1. cubic perovskite CaCoH3: r²SCAN energy above hull 5 meV/atom, cohesive energy 3.28 eV/atom, density 3.87 g/cm³
2. Ca2Ni3 (No. 71): r²SCAN interband ε2 (3 eV) 9.2, interband ε2 (5 eV) 4.8
3. Ra2YMoO6 (Fm-3m), -0.75% biaxial strain in the (001) plane: GAM calculated band gap 0.00 eV
4. KLiSnSe2 (No. 12): r2SCAN+rVV10 formation energy -1.02 eV/atom
5. Fr2NbSeI5 (No. 107), in the unit cell of Fr2NbSeBr5: HSE06 calculated smallest direct gap 1.326 eV
6. Cs3TiF8 (No. 63): HSE06 calculated least direct gap 4.41 eV
7. HgSnSe (No. 156), negative charge carriers (e⁻): r2SCAN + SOC (remark: The undoped crystal's own electrons and holes change the coefficient by 10 μV/K or more up to 10²⁰ per cm³ at 300 K, up to 10²¹ at 600 K and up to 10²¹ at 900 K, and the second set's often at heavier doping and lower temperature too. Those values hang on the overlap, and on giving electrons and holes the same relaxation time. r2SCAN can close a real gap. HSE06 gives these bands no gap) Seebeck coefficient at 600 K (doping 1e+18 per cm³) -25 μV/K, Seebeck coefficient at 600 K (doping 1e+19 per cm³) -26 μV/K, Seebeck coefficient at 600 K (doping 1e+20 per cm³) -34 μV/K, Seebeck coefficient at 600 K (doping 1e+21 per cm³) -58 μV/K
8. Ta3Te2Se4 (No. 156): r2SCAN+rVV10 states at the Fermi level per eV per atom of its element (Ta 5d) 0.87, states at the Fermi level per eV per atom of its element (Te 5s) 0.005, states at the Fermi level per eV per atom of its element (Te 5p) 0.26, states at the Fermi level per eV per atom of its element (Se 4p) 0.11
9. Ca2AgF6 (No. 2): r²SCAN bulk modulus 71 GPa
10. TaSi (No. 198): LDA (VWN) density of states within about 0.2 eV of the Fermi level 0.342 states/eV per atom
11. Mg2BiPO6 (No. 63): PBEsol volume 12.3 Å³/atom [experiment: Mg2BiPO6 (Pnma): volume = 12.25 Å³/atom (diffraction)]
12. ErAu/GaN(000-1) interface: r2SCAN with HSE06 band edges (remark: this method failed its lab check; 4f levels left out) electron barrier 0.51 eV, hole barrier 2.64 eV